Calculated properties

According to GGA-PBEsol, tetragonal GaAl2N3 [I4/mmm, No. 139] has a lowest Γ-point phonon frequency excluding acoustic modes (imaginary reported as negative) of 203.0 1/cm, a lattice thermal conductivity (κ_xx + κ_yy + κ_zz)/3 at room temperature of 27.37 W m⁻¹ K⁻¹, a phonon thermal conductivity perpendicular to the c-axis at room temperature of 31.36 W m⁻¹ K⁻¹ and a mean phonon thermal conductivity κ_ph at room temperature, excluding phonon-isotope scattering of 27.53 W m⁻¹ K⁻¹.
According to PET-OMat-S (machine-learned potential), hexagonal HgZnS2 [P6_3mc, No. 186] has a lowest Γ-point phonon frequency excluding acoustic modes (imaginary reported as negative) of 25.54 1/cm, a lattice thermal conductivity (κ_xx + κ_yy + κ_zz)/3 at room temperature of 2.120 W m⁻¹ K⁻¹, a phonon thermal conductivity perpendicular to the c-axis at room temperature of 2.261 W m⁻¹ K⁻¹, a phonon thermal conductivity along the c-axis at room temperature of 1.836 W m⁻¹ K⁻¹ and a mean phonon thermal conductivity κ_ph at room temperature, excluding phonon-isotope scattering of 2.145 W m⁻¹ K⁻¹.
In experiments on unstrained LiCoO2 (R-3m), the thermal conductivity is 4 W/(m K) (polycrystal, 280 K, steady-state). According to GGA-PBEsol, layered LiCoO2 [R-3m, No. 166] (+0.75% biaxial strain in the (0001) plane) has a lowest Γ-point phonon frequency excluding acoustic modes (imaginary reported as negative) of 240.5 1/cm, a lattice thermal conductivity (κ_xx + κ_yy + κ_zz)/3 at room temperature of 26.17 W m⁻¹ K⁻¹, a phonon thermal conductivity perpendicular to the c-axis at room temperature of 35.59 W m⁻¹ K⁻¹, a phonon thermal conductivity along the c-axis at room temperature of 7.344 W m⁻¹ K⁻¹ and a mean phonon thermal conductivity κ_ph at room temperature, excluding phonon-isotope scattering of 26.64 W m⁻¹ K⁻¹.
According to PBE+D3, hcp Mg [P63/mmc] (+1.5% biaxial strain in the (0001) plane) has a lowest Γ-point phonon frequency excluding acoustic modes (imaginary reported as negative) of 126.3 1/cm.
At the GGA-PBEsol level, cubic Li2CuPb [F-43m, No. 216] shows a lowest Γ-point phonon frequency excluding acoustic modes (imaginary reported as negative) of 124.9 1/cm.
At the rev-vdW-DF2 level, cubic LiGa2Sn [Fm-3m, No. 225] (on the lattice of LiAg2Sn) shows a lowest Γ-point phonon frequency excluding acoustic modes (imaginary reported as negative) of 132.2 1/cm.
At the DFT-LDA level, hexagonal Lu [P6_3/mmc, No. 194] shows a lowest Γ-point phonon frequency excluding acoustic modes (imaginary reported as negative) of 72.23 1/cm.
At the Stillinger-Weber (force field) level, tetragonal HgZn2Te3 [I-4m2, No. 119] shows a lowest Γ-point phonon frequency excluding acoustic modes (imaginary reported as negative) of 51.46 1/cm.
At the GGA-PBEsol level, hexagonal KAs4O6I [P6/mmm, No. 191] shows a lowest Γ-point phonon frequency excluding acoustic modes (imaginary reported as negative) of 40.12 1/cm.
At the GGA-PBEsol level, tetragonal GaAlP2 [P-4m2, No. 115] shows a lowest Γ-point phonon frequency excluding acoustic modes (imaginary reported as negative) of 89.95 1/cm, a lattice thermal conductivity (κ_xx + κ_yy + κ_zz)/3 at room temperature of 39.65 W m⁻¹ K⁻¹, a phonon thermal conductivity perpendicular to the c-axis at room temperature of 44.51 W m⁻¹ K⁻¹, a phonon thermal conductivity along the c-axis at room temperature of 29.93 W m⁻¹ K⁻¹ and a mean phonon thermal conductivity κ_ph at room temperature, excluding phonon-isotope scattering of 40.71 W m⁻¹ K⁻¹.
In experiments on unstrained KNbO3 (orthorhombic, Amm2), the thermal conductivity is 4 W/(m K). At the GGA-PBEsol level, rhombohedral KNbO3 (-1.5% biaxial strain in the (0001) plane) shows a lowest Γ-point phonon frequency excluding acoustic modes (imaginary reported as negative) of 174.9 1/cm, a lattice thermal conductivity (κ_xx + κ_yy + κ_zz)/3 at room temperature of 8.806 W m⁻¹ K⁻¹, a phonon thermal conductivity perpendicular to the c-axis at room temperature of 8.762 W m⁻¹ K⁻¹, a phonon thermal conductivity along the c-axis at room temperature of 8.893 W m⁻¹ K⁻¹ and a mean phonon thermal conductivity κ_ph at room temperature, excluding phonon-isotope scattering of 8.857 W m⁻¹ K⁻¹.
At the GGA-PBEsol level, half-Heusler LuPtSb shows a lowest Γ-point phonon frequency excluding acoustic modes (imaginary reported as negative) of 140.0 1/cm.
At the r2SCAN meta-GGA level, PtCu3 [Pm-3m] (+0.75% biaxial strain in the (111) plane) shows a lowest Γ-point phonon frequency excluding acoustic modes (imaginary reported as negative) of 133.9 1/cm.
At the PET-MAD-S 1.6 (machine-learned potential) level, cubic Mg2Sn (+3% biaxial strain in the (001) plane) shows a lowest Γ-point phonon frequency excluding acoustic modes (imaginary reported as negative) of 171.5 1/cm.
At the GGA-PBEsol level, tetragonal Cd2HgSeTe2 [I-4m2, No. 119] shows a lowest Γ-point phonon frequency excluding acoustic modes (imaginary reported as negative) of 23.30 1/cm.
At the PET-MAD-S 1.6 (machine-learned potential) level, HfTaC [P3m1] shows a lowest Γ-point phonon frequency excluding acoustic modes (imaginary reported as negative) of 124.5 1/cm.
According to SevenNet-l3i5 (machine-learned potential), tetragonal Au2CuAl [I-4m2, No. 119] has a lowest Γ-point phonon frequency excluding acoustic modes (imaginary reported as negative) of 53.10 1/cm.
According to DFT-LDA, L21 FeCo2In (at 9 GPa) has a lowest Γ-point phonon frequency excluding acoustic modes (imaginary reported as negative) of 202.0 1/cm.
According to PET-OMat-S (machine-learned potential), TiGe3 [I4/mmm] (on the lattice of TiGa3) has a lowest Γ-point phonon frequency excluding acoustic modes (imaginary reported as negative) of 90.00 1/cm.
At the r2SCAN meta-GGA level, beta-Sn [I41/amd] (at 4.5 GPa) shows a lowest Γ-point phonon frequency excluding acoustic modes (imaginary reported as negative) of 51.15 1/cm.
According to PBE+D3(BJ), tetragonal BiOCl [P4/nmm, No. 129] (+1.5% uniaxial strain along [110]) has a lowest Γ-point phonon frequency excluding acoustic modes (imaginary reported as negative) of 67.01 1/cm.
According to GGA-PBEsol, rhombohedral WVC2 [R3m, No. 160] has a lowest Γ-point phonon frequency excluding acoustic modes (imaginary reported as negative) of 123.1 1/cm.
According to GGA-PBEsol, Cs2AgInCl6 double perovskite has a lowest Γ-point phonon frequency excluding acoustic modes (imaginary reported as negative) of 35.80 1/cm.
At the SevenNet-0 (machine-learned potential) level, Ta2RhCu [I4/mmm] shows a lowest Γ-point phonon frequency excluding acoustic modes (imaginary reported as negative) of 54.97 1/cm.
At the GGA-PBEsol level, TaNbC2 [P4/mmm] shows a lowest Γ-point phonon frequency excluding acoustic modes (imaginary reported as negative) of 180.7 1/cm.
According to PET-OMat-S (machine-learned potential), a nanosheet of SnO has a lowest Γ-point phonon frequency excluding acoustic modes (imaginary reported as negative) of 103.8 1/cm.
According to GGA-PBEsol, tetragonal TiRuAgCu [I-4m2, No. 119] has a lowest Γ-point phonon frequency excluding acoustic modes (imaginary reported as negative) of 140.2 1/cm, a ρ_ab (phonon-limited, 300 K) of 35.36 μΩ-cm, a c-axis resistivity due to electron-phonon scattering at room temperature of 17.94 μΩ-cm, an electron-phonon mass enhancement parameter λ of 0.179 and an electron mean free path at room temperature of 11.32 nm.
At the PET-OMat-S (machine-learned potential) level, cubic Cd2ZnGe [F-43m, No. 216] shows a lowest Γ-point phonon frequency excluding acoustic modes (imaginary reported as negative) of 29.07 1/cm.
At the PBE+D3 level, In2PAs [P-4m2] (-1.2% biaxial strain in the (001) plane) shows a lowest Γ-point phonon frequency excluding acoustic modes (imaginary reported as negative) of 60.50 1/cm.
At the MEAM (force field) level, wurtzite SiC (+1% biaxial strain in the (11-20) plane) shows a lowest Γ-point phonon frequency excluding acoustic modes (imaginary reported as negative) of 265.8 1/cm.
According to PET-OMat-S+D3(BJ) (machine-learned potential), tetragonal BAl2P2As [I-4m2, No. 119] has a lowest Γ-point phonon frequency excluding acoustic modes (imaginary reported as negative) of 94.76 1/cm, a lattice thermal conductivity (κ_xx + κ_yy + κ_zz)/3 at room temperature of 26.82 W m⁻¹ K⁻¹, a phonon thermal conductivity perpendicular to the c-axis at room temperature of 31.80 W m⁻¹ K⁻¹ and a mean phonon thermal conductivity κ_ph at room temperature, excluding phonon-isotope scattering of 26.97 W m⁻¹ K⁻¹.
At the GGA-PBEsol level, L12 ScGa3 [Pm-3m] (-2.25% biaxial strain in the (111) plane, other dimensions held) shows a lowest Γ-point phonon frequency excluding acoustic modes (imaginary reported as negative) of 140.0 1/cm, a ρ_ab (phonon-limited, 300 K) of 10.57 μΩ-cm, a c-axis resistivity due to electron-phonon scattering at room temperature of 10.18 μΩ-cm and an electron mean free path at room temperature of 10.26 nm.